composition	volume of the conventional unit cell (lab-measured)
KLiSi2O5 (P21, Z = 2, 150 K, diffraction)	233.8 Å³, or 12.99 Å³ per atom